First-principles data

| compound | space group | system | functional | result | expt. |
|---|---|---|---|---|---|
| tetragonal gadolinium oxyhydroxide | - | - | r²SCAN | computed band gap Eg 4.87 eV | - |
| Dy3GaO6 | Cmc21 | - | r²SCAN, for one domain at 0 K | abs(d33) 1.2 pC/N | - |
| Ce2Mn2Cu6Zn9 | R-3m | - | PBE | E_form -0.14 eV/atom | - |
| yttrium tantalate | I41/amd | - | HSE06 | computed minimum vertical gap between the valence and conduction bands 6.05 eV | YTaO4 (C2/c): band gap 5.0 eV (transmittance) |
| KYP2O6 | P63/mmc | - | r²SCAN | atomic volume 15.8 A^3/atom | - |
| cubic diamond (carbon) | - | under 4 GPa | PBEsol | average lattice thermal conductivity at 300 K 2437 W m⁻¹ K⁻¹; lattice thermal conductivity (κxx + κyy + κzz)/3 at 300 K with one isotope per element 3347 W m⁻¹ K⁻¹ | C (diamond, Fd-3m) at ambient pressure: thermal conductivity 2000 W/(m K) |
| PbReO3 | Fd-3m | - | r²SCAN | maximum atomic magnetic moment μ_max 1.03 Bohr magnetons; magnetic polarization J 0.00 T; magnitude of the spin polarisation of the Fermi-level density of states 0.0 %; energy advantage of parallel spin alignment over the best alternative arrangement -19 meV per magnetic atom | - |
| RbNa2As | Fm-3m | - | r²SCAN | mass per unit volume 3.26 g/cm³; energy above the convex hull of competing phases 43 meV atom⁻¹; cohesive energy (E_coh) 1.91 eV/atom | - |
| UMn2Ge2 | I4/mmm | - | r²SCAN | mass per unit volume 8.97 g/cm³; energy above the convex hull of competing phases -84 meV atom⁻¹; cohesive energy (E_coh) 4.34 eV/atom; Fermi-level density of states 0.67 per eV per atom | - |
| PtNiGe2 | Pmc21 | (010) facet, 6.0-Å-thick slab | PBEsol | surface energy σ 1.87 J/m^2 | - |
| Li2AgCuTe2 | Pmc21 | - | HSE06 | computed minimum vertical gap between the valence and conduction bands 1.57 eV | - |
| thallium ejected from its lattice site in InSb under an applied strain of −2.5% | - | - | PBEsol | Frenkel-pair formation energy EFP 1.82 eV | - |